Computed values

compound	symmetry	system	method	remark	result	measured
monolayer MoTeSe stacked on monolayer MoSTe	-	-	r2SCAN+rVV10 with HSE06 band edges	this method failed a lab check: barrier for holes	valence-band edge of MoSTe above that of MoTeSe 0.927 eV	-
Pb8Ti15GeO48	Cm, monoclinic	-	B3LYP	-	formation energy -2.42 eV/atom	-
monoclinic ZrO2	-	F_{i}–Si_{Zr} center	HSE06	the host may rearrange around Si_Zr–F_i(0); Si_Zr–F_i can rearrange into a lower defect; the host may rearrange around F_i(0); F_i can rearrange into a lower defect	binding energy (Si_{Zr} (q = 0) + F_{i} (q = 0) -> (Si_{Zr}–F_{i}) (q = 0), isolated defects minus complex) 0.78 eV	-
SbAs3Se6	P21/m, monoclinic	Te_{Sb}	HSE06	-	charge-state transition level (+1/−1) referenced to the VBM 0.44 eV; charge-state transition level (+1/−1) under the CBM 0.50 eV	-
SrCaGeS4	P21/m	electrons	r2SCAN + SOC	-	max. power factor/τ (Seebeck magnitude ≥ 100 μV/K, T = 300 K) 10 ×10¹⁰ W/(m K² s)	-
α-cristobalite GeO2	P41212	-	r²SCAN	-	m_n* parallel to the (001) plane 0.45 m_e; electron effective mass along c 0.47 m_e	-
orthorhombic Mo2C (010)/monoclinic Ta2O5 (110) contact	-	-	r2SCAN+rVV10 with HSE06 band edges	this method failed a lab check: a barrier's change between two metals on one substrate	electron injection barrier 0.839 eV; hole injection barrier 3.85 eV	-
BaSnTe2	P21/c, monoclinic	-	r2SCAN and r2SCAN+rVV10	-	high-frequency dielectric constant ε_∞ 9.29; ε_ion 8.38; real part of the refractive index 3.05; optical birefringence 0.298; normal-incidence reflectivity from ε_∞ 0.256; electronic polarizability volume 26.2 Å³ per formula unit	-
Ba2YFe3O8	P4/mmm, tetragonal	-	r²SCAN	-	Néel point 715 K; magnetic transition temperature (MFA) 1030 K; Curie–Weiss θ -1050 K; energy span of the magnon dispersion 124 meV; spin-wave velocity v_sw (maximum) 41 km/s; spin-wave velocity along the slowest direction 31 km/s	Néel temperature = 660 K
SrAlON	Pca21	-	r²SCAN	signs depend on the cell's orientation	electro-optic coefficient r33 -1.55 pm/V; electro-optic coefficient r42 1.20 pm/V; electro-optic coefficient r23 0.77 pm/V; electro-optic coefficient r51 -0.55 pm/V; electro-optic coefficient r13 -0.24 pm/V	-
Co2Sn3S3	R-3	-	r²SCAN	-	volume 18.8 A^3/atom	-
scheelite-type CaMoO4	-	-	r²SCAN	-	electron effective mass 3.00 m_e	-
CaLa2Se4	I-42d, tetragonal	-	r2SCAN+rVV10	-	lattice vibrational free energy at 50 K 23 meV/atom; lattice vibrational free energy at 100 K 18 meV/atom; lattice vibrational free energy at 200 K -6 meV/atom; lattice vibrational free energy at 298 K -41 meV/atom; lattice vibrational free energy at 600 K -193 meV/atom; lattice vibrational free energy at 1000 K -455 meV/atom	-
Li3AuCl4	R3m, rhombohedral	-	r²SCAN	-	theoretical energy gap 2.11 eV	-
NaSnP	P63mc	-	r2SCAN+rVV10	-	volumetric mass density 3.80 g cm⁻³; energy above the convex hull of competing phases -40 meV/atom; cohesion energy 3.11 eV/atom	-
Cs2TeCl4I2	I4/m, tetragonal	neutral Cl_{I}, periodic cell with 36 atoms	HISS	-	theoretical width of the largest electronic gap close to E_F 2.521 eV; theoretical E_gap (HOMO-LUMO) 2.521 eV	-